Computed values

## Al, -1.2% uniaxial strain along [111]
LAK results
atomic volume: 15.7 Å³ per atom
experiment: unstrained Al (Fm-3m): volume = 16.60 Å³/atom (diffraction)

## Cu₂HgSnSe₂STe in Cm, monoclinic
HISS results
excess enthalpy over a mechanical mixture of Cm Cu₂HgSnSe₃Te and Cm Cu₂HgSnS₃Te: -3.055 meV per atom

## La₃Pd₃Al (113) in Cmcm, orthorhombic
r2SCAN results
E_vac − EF: 3.34 eV

## Y₃Mg₃PtAl₂ in P-62m, hexagonal
r2SCAN results
minimum Mg–Pt interatomic distance: 2.79 Å
minimum Mg–Al interatomic distance: 2.89 Å
minimum Y–Pt interatomic distance: 3.00 Å